First-principles data

At the r2SCAN level, rhombohedral MgCN2 [R-3m] (ε_[0001] = +0.5%, uniaxial) shows a volume of 10.8 Å³ per atom. According to r2SCAN, tetragonal BaTiSn2O6 [P4mm] (remark: doubtful: it relaxed to a cell whose proportions differ from the given one's by over 8%) has a volume of 13.9 Å³ per atom. According to r2SCAN, monoclinic Li2ErSbS4 [P2/m] has a volume of 20.2 Å³ per atom. According to HSEsol, cubic AlSb [F-43m] has a volume of 28.8 Å³ per atom. In the lab, AlSb (F-43m) shows a volume of 28.86 Å³/atom (diffraction). According to r2SCAN, SrNiIn2 [Cmcm] has a volume of 24.8 Å³ per atom. According to revPBE, orthorhombic HgCl2 [Pnma] (remark: it relaxed far from the starting structure) has a volume of 53.5 Å³ per atom. In the lab, it shows a volume of 27.37 Å³/atom (diffraction). At the r2SCAN+rVV10+SOC level, tetragonal Ru2Al3 [I4/mmm] shows a volume of 13.4 Å³ per atom. At the HISS level, YCo2NiGa4 [R-3m] (-1% uniaxial strain along [0001]) shows a volume of 14.5 Å³ per atom. At the PBEsol level, rhombohedral CdBe3SeTe3 [R3m] (P = 2 GPa) shows a volume of 22.7 Å³ per atom. At the r2SCAN+rVV10 level, SrO [P63/mmc] shows a volume of 17.0 Å³ per atom. Measurements on SrO (Fm-3m) find a volume of 17.19 Å³/atom (298 K, diffraction). At the r2SCAN+rVV10 level, orthorhombic Mg(N3)2·6H2O [Fmmm] shows a volume of 9.3 Å³ per atom. According to PET-OMat-S (machine-learned potential), tetragonal Zr8MgAl [P4/m] has a volume of 22.3 Å³ per atom.